DFT results

When V2CrNi6 in C2/m is calculated with r2SCAN meta-GGA, the plasma frequency is 2.15 eV, the root-mean-square Fermi velocity is 1.54 ×10⁵ m/s, the resistivity–mean free path product (ρλ) is 17.6 ×10⁻¹⁶ Ω m², the ω_p,min is 1.90 eV, the maximum plasma frequency is 2.27 eV and the resistivity scaling figure of merit ρλ for the best axis is 14.9 ×10⁻¹⁶ Ω m².
When SrYAgTe2Se in Cmcm (at 300 K) is calculated with r²SCAN+rVV10, the frequency below which phonons contribute 50% of κ_L in 100 nm grains is 41 cm⁻¹ and the frequency below which phonons contribute 90% of κ_L in 100 nm grains is 110 cm⁻¹.
We ran r²SCAN and r²SCAN+rVV10 on 2H-MoS2 and found that its high-frequency dielectric constant is 11.7, its ε_ion is 0.08, its optical index n is 3.42, its birefringence is 1.464, its R (below E_g) is 0.300 and its optical polarizability is 10.2 Å³ per formula unit. In experiments on it, the electronic permittivity is 15.2 (single crystal, in the basal plane, oscillator fit to polarized infrared reflectance), the refractive index is 4.7 (molybdenite, at 589.3 nm) and the size of the birefringence is 1.34 (layered, uniaxial, at 1550 nm, optically negative, spectroscopic ellipsometry).
We ran r2SCAN meta-GGA on tetragonal Ti2Co2Ga in P4/mbm and found that its magnitude of the Co quadrupole coupling constant is 46.9 MHz, its highest ν_NQR(Co) is 9.60 MHz, its principal component of the electric field gradient at the gallium site is 7.32 ×10²¹ V/m², its EFG asymmetry (Ga) is 0.00, its magnitude of the Ga quadrupole coupling constant is 30.3 MHz and its highest ν_NQR(Ga) is 15.1 MHz.
We ran r2SCAN meta-GGA on hexagonal Zr2Ti2GaC3 in P6_3/mmc and found that its modulus of rigidity is 134 GPa and its elastic modulus is 318 GPa.
We ran WC on tetragonal NaAgGa2Te4 in I-4 (-0.75% equibiaxial strain in (001)) and found that its calculated E_g^dir is 0.723 eV.
We ran HSE06 hybrid DFT on tetragonal Hf3SiO8 in I-42m and found that its calculated minimum direct band gap is 6.58 eV and its calculated E_g^SOC is 6.31 eV.
We ran r2SCAN meta-GGA on orthorhombic V3W in Immm and found that its calculated E_g is 0.0 eV.
When orthorhombic I2BrCl in Cmc2_1 is calculated with r²SCAN+rVV10, the principal component of the electric field gradient at the bromine site is -41.6 ×10²¹ V/m², the EFG asymmetry (Br) is 0.59, the magnitude of the Br quadrupole coupling constant is 310 MHz, the highest ν_NQR(Br) is 164 MHz, the principal component of the electric field gradient at the chlorine site is 33.6 ×10²¹ V/m² and the EFG asymmetry (Cl) is 0.09.
When monoclinic SbSe2 in C2/m is calculated with HSE06 with spin–orbit coupling, the effective mass of electrons is 0.34 m₀.
We ran r²SCAN+D3(BJ) on NbW3Se7Te in P3m1 and found that its ρ is 8.545 g/cm^3, its mean distance to the closest neighbouring atom is 2.562 Å, its cell parameter a is 3.356 Å, its unit cell dimension c is 26.39 Å and its average Nb-site bond length (6 nearest neighbors) is 2.663 Å.
When tetragonal HfTiLi in P4/nmm is calculated with HSE06 hybrid DFT, the frequency of the lowest Γ-point optical mode (negative values denote imaginary frequencies) is 60.03 cm⁻¹.
We ran r²SCAN+rVV10 with HSE06 band edges on the Ge self-interstitial in monoclinic PdGeS3 in C2/m (in the growth environment that most promotes this defect) and found that its E_form at the VBM (q = +2) is -0.09 eV.
When K2Cu2TiTe4 in C222 is calculated with r²SCAN+rVV10, the calculated minimum direct band gap is 1.10 eV and the calculated E_g^SOC is 0.93 eV.
When an In6WO12(11-20) (R-3)/Y6WO12(11-20) (R-3) stack is calculated with r²SCAN+rVV10, the ideal work of separation is 2.80 J/m2, the shortest interfacial contact distance is 2.06 Å and the interface dipole potential is 1.55 eV.
When an O atom occupying a S lattice site in zincblende MgS is calculated with r²SCAN with HSE06 band edges, the unpaired-electron count n_unp at a net charge of +1 is 1 and the unpaired-electron count n_unp at a net charge of 0 is 0.00.
When orthorhombic Zr2TaRh in Cmmm is calculated with r²SCAN+D3(BJ), the mean density of states in a window of roughly ±0.4 eV centred on E_F is 0.818 states/eV per atom.
We ran HSE06 hybrid DFT on Sr4Bi2S in I4/mmm and found that its calculated E_g is 0.8 eV.
When monoclinic Sr3CuTa2O9 in C2/m is calculated with r²SCAN+U, the energy above the hull (EAH) is 4 meV per atom, the ρ is 7.12 g/cm^3 and the energy of formation including the spin-orbit interaction is -3.052 eV/atom.
We ran r²SCAN+rVV10 on rhombohedral Ba2Pd2Al in R-3m and found that its imaginary part of the interband dielectric function at 0.5 eV is 60, its imaginary part of the interband dielectric function at 0.75 eV is 33, its imaginary part of the interband dielectric function at 1 eV is 19, its imaginary part of the interband dielectric function at 1.25 eV is 16, its imaginary part of the interband dielectric function at 1.5 eV is 12 and its imaginary part of the interband dielectric function at 2 eV is 6.8.
We ran HSE06 hybrid DFT on monoclinic Rb2KTlI4 in P2/m and found that its cell parameter a is 8.923 Å, its lattice parameter b is 5.151 Å and its unit cell dimension c is 8.927 Å.
We ran HSE06 hybrid DFT on the (11-20) facet of rhombohedral La3Mn2Sb3O14 in R-3m (terminated by half a layer of La2Sb2, with 2 O beneath, from the bulk band edges) and found that its surface IP is 4.3 eV.
We ran r2SCAN meta-GGA on tetragonal LaNiCuGaSn in P4/nmm and found that its imaginary part of the interband dielectric function at 0.5 eV is 89, its imaginary part of the interband dielectric function at 0.75 eV is 50, its imaginary part of the interband dielectric function at 1 eV is 30, its imaginary part of the interband dielectric function at 1.25 eV is 21, its imaginary part of the interband dielectric function at 1.5 eV is 20 and its imaginary part of the interband dielectric function at 2 eV is 13.
We ran r²SCAN with HSE06 band edges on Sn on Sb's site in Y3Cu3Sb4 in I-43d and found that its acceptor ionization energy (0/-) is 0.01 eV and its charge-state transition level (0/-) under the CBM is 0.61 eV.